Simulation summary

- AlNi$_6$Mo in P4/mmm: r2SCAN lattice parameter a 3.560 Å, unit cell dimension c 7.113 Å, mass density 8.753 g/cm^3, average nearest-neighbour interatomic distance 2.515 Å
- Ga$_8$ZnPt$_6$ in R-3: r2SCAN lightness in the CIE L*a*b* color space 75, CIE a* -4, b* (CIELAB color) -3, CIELAB chroma 5
- TaMn$_2$Ge in I4/mmm: r2SCAN maximum spin moment within an atomic sphere 3.43 Bohr magnetons
- Sn$_2$ScSr$_3$O$_9$ in P-3m1: r2SCAN electronic DOS at the Fermi energy 0.33 per eV per atom
- TlInS2 in R-3m: HSE06 computed E$_g$ 1.29 eV [experimental value: TlInS2 (monoclinic layered, C2/c): band gap 2.23 eV (300 K, optical measurements)]
- MgZn2As2 in P-3m1: PET-OMat-S (machine-learned potential) formation energy from the elements -0.31 eV per atom
- amorphous Hf80Ta15La5 oxide: r2SCAN+rVV10 (remark: a learned potential made the glass) ρ 9.09 g/cm^3
- Zr3PdAu2Al3 in P-62m: r2SCAN partial DOS of Zr 4d states at E$_F$ per eV and Zr atom 0.58, partial DOS of Pd 4d states at E$_F$ per eV and Pd atom 0.092, partial DOS of Au 5d states at E$_F$ per eV and Au atom 0.087, partial DOS of Al 3p states at E$_F$ per eV and Al atom 0.19